Computed values

DFT-r2SCAN gives amorphous Al44Y23Hf19Ti14 oxide (remark: a learned potential made the glass) an εs of 14.641.

DFT-HSE06 gives Cu substituting for Ti (12-fold site) in Ti5Te4 in I4/m (1 in 15) a density of states N(E) averaged over approximately EF ± 0.4 eV of 0.512 states/eV per atom.

DFT-r2SCAN predicts that Ba2Pd6CuSi in C2/m has an unscreened plasma frequency of 3.29 eV, a root-mean-square Fermi velocity of 5.22 ×10⁵ m/s, a bulk resistivity × electron mean free path of 24.3 ×10⁻¹⁶ Ω m², a smallest principal plasma frequency of 2.96 eV, a largest principal value of ωp of 3.56 eV and a ρ × λ (best axis) of 20.7 ×10⁻¹⁶ Ω m².

DFT-r2SCAN gives Al4Ni2ScY in Amm2 an Y-site Vzz of -6.99 ×10²¹ V/m², a (Vxx − Vyy)/Vzz at the Y site of 0.97, a Sc-site Vzz of -3.38 ×10²¹ V/m², a (Vxx − Vyy)/Vzz at the Sc site of 0.49, a magnitude of CQ(Sc) of 18.0 MHz and a highest Sc NQR frequency of 3.76 MHz.

DFT-r2SCAN gives L21 AlFe2Ta a conduction-band Fröhlich electron–phonon coupling constant of 0.283, a binding energy of the electron polaron of 12 meV, a Fröhlich α (holes) of 0.250, a polaronic binding energy of a hole of 10 meV, an effective mass of the hole polaron of 0.82 m_e and a mean longitudinal optical phonon energy of 41 meV.

DD-RSH-CAM gives F6LiPRb2 in Fm-3m a calculated minimum direct band gap of 8.260 eV.

DFT-r2SCAN predicts that Cu3MnS2Se2 in C2 has a volume scaling exponent of the magnetic moment of 1.21 and a B of 71.8 GPa.

DFT-r2SCAN predicts that AuNb4 in Fmmm has a mean Bader atomic volume of niobium of 17.2 Å^3 and a mean Bader atomic volume of gold of 19.9 Å^3.

r²SCAN + SOC predicts that Mg3In2F8 in C2/m has a r2SCAN band gap with spin-orbit coupling of 2.93 eV.

DFT-r2SCAN predicts that a (001)-oriented P2PrRh2 surface in P4/nmm (terminated by half a layer of P, with Pr beneath and, on the other side, terminated by half a layer of P, with 2 Rh beneath) has an averaged surface energy E_surf of 1.45 J/m² and a mean direction-averaged surface stress (tensile positive) of -0.1 N/m.

Measurements on C12H10Li2N4O10 (P21/m) find a volume of 9.64 Å³/atom (293 K, diffraction). r²SCAN+rVV10 gives C12H10Li2N4O10 in P2_1/m an average volume per atom of 9.0 Å³/atom.

r²SCAN + SOC gives AgInMg2Te4 in I-42m an a-axis electrical conductivity per relaxation time σ/τ of the undoped material at 900 K of 0.00062 ×10¹⁸ per Ω m s and an intrinsic electrical conductivity in the c direction divided by the relaxation time at 900 K of 0.00049 ×10¹⁸ per Ω m s.

DFT-r2SCAN predicts that the 99Ru Mössbauer parameters of MgMoRu2 in P4/mmm has an isomer shift (IS) at the Ru site relative to Ru metal of -0.13 mm/s, an e²qQ for Ru of -0.11 mm/s, a Ru-site Vzz of -1.44 ×10²¹ V/m² and a (Vxx − Vyy)/Vzz at the Ru site of 0.00.

DFT-r2SCAN gives MnRu2V in Fm-3m a single-crystal elastic constant C11 of 344 GPa, a single-crystal elastic constant C12 of 186 GPa and a single-crystal elastic constant C44 of 139 GPa.

DFT-PBEsol predicts that CoTeY3 in P2_1/m has a frequency of the lowest Γ-point optical mode (negative values denote imaginary frequencies) of 64.83 cm-1.

DFT-PBEsol gives Cd2Pd3 in I4/mmm a density of states N(E) averaged over approximately EF ± 0.2 eV of 0.304 states/eV per atom.

r²SCAN+rVV10 predicts that C10H8Cl4N2Zn in P-1 has a me* at 13° from b of 3.8 m_e and an electron effective mass at 14° from the normal to the bc plane of 11 m_e.

DFT-HSE06 predicts that BiLu3O14Sn4 in R-3m has a calculated min. direct gap of 4.72 eV, a calculated band gap with SOC of 4.37 eV and a calculated minimum direct band gap with spin-orbit coupling of 4.63 eV.

DFT-r2SCAN predicts that CrTa5W4 in P4/mmm has an optical reflectivity R at 450 nm of 50 %, an optical reflectivity R at 550 nm of 48 %, an optical reflectivity R at 633 nm of 52 % and an optical reflectivity R at 650 nm of 54 %.

DFT-r2SCAN gives VMn2Al3 in P4mm a Bader partial charge averaged over V sites of 0.46 e, a Bader partial charge averaged over Mn sites of -0.72 e and a Bader partial charge averaged over Al sites of 0.32 e.

DFT-r2SCAN predicts that NaNb4(PO4)6 in R-3 has a net magnetization of 0.071 T.

DFT-r2SCAN gives MnN3Th2 in Immm a Mn 3d contribution to N(EF) in states per eV per Mn atom of 0.60, a Th 6d contribution to N(EF) in states per eV per Th atom of 0.21, a Th 5f contribution to N(EF) in states per eV per Th atom of 0.15 and a N 2p contribution to N(EF) in states per eV per N atom of 0.037.

r²SCAN+U+rVV10 and HSE06 predicts that WOI3 in P42/mnm has an electronic part of the relative permittivity (εel) of 7.59, an ionic contribution to the dielectric constant of 13.3, a refractive index of 2.75, an optical birefringence of 0.526, a reflectance in the transparent region below the gap of 0.218 and an electronic part of the polarisability (αel) of 25.0 Å³ per formula unit.

DFT-r2SCAN predicts that InNbO4 in C2/m (at 300 K) has a wavenumber below which vibrational modes carry 50% of the heat current of 61 cm-1 and a wavenumber below which vibrational modes carry 90% of the heat current of 256 cm-1.